DFT results

| formula | space group | case | functional | theoretical band gap [eV] | lab value |
|---|---|---|---|---|---|
| calcium ruthenium oxide CaRuO₄ | I4₁/amd | -1% biaxial strain in the (001) plane | HSE | 2.44 | - |
| wurtzite AlAs | P6₃mc | +2% uniaxial strain along [0001], other dimensions held | PBE0@PBE | 2.89 | unstrained AlAs (cubic, F-43m): band gap = 2.16 eV (indirect) |
| chalcopyrite AgAlSe₂ | I-42d | on the r2SCAN structure | B3LYP | 2.62 | band gap = 2.55 eV |
| C38-type MnAlGe | - | at 15 GPa | r²SCAN+rVV10 | 0.00 | MnAlGe (P4/nmm) at ambient pressure: band gap = 0 eV (metallic, no gap) |
| K2Fe(CO3)(PO4) | P21/m | - | HSE | 3.51 | - |
| PdSeO4 | C2/c | - | HSE | 3.36 | - |
| EuH2SiO4 | I-42d | - | HSE | 3.01 | - |
| sodium yttrium silver selenide NaY₂AgSe₄ | P2/m | - | HSE | 2.54 | - |
| NiAs-type CrTe | P6₃/mmc | - | HSE | 0.00 | band gap = 0 eV (B8_1 (NiAs type), metallic, no gap) |
| rhodium zinc silicide Rh₃Zn₂Si₂ | R-3m | - | r²SCAN | 0.00 | - |
| cristobalite-type AlPO₄ | I-4 | - | MS-PBEl | 6.33 | AlPO4 (phase not stated): optical gap = 8.1 eV |
| Co-Rh-Zn-Sn compound CoRhZnSn | F-43m | - | HSE | 0.00 | - |
| LaBi2O4Se | P4/mmm | - | HSE | 0.00 | - |
| (010) Al4 Ga1 P2 Sb3 surface | Cm | 6.2 Å film | HSE03 | 0.57 | - |
| Sb2 Se1 | P2/m | - | HSE | 0.00 | - |
| hafnium niobium carbide Hf₂NbC₂ | R-3m | - | HSEsol | 0.00 | - |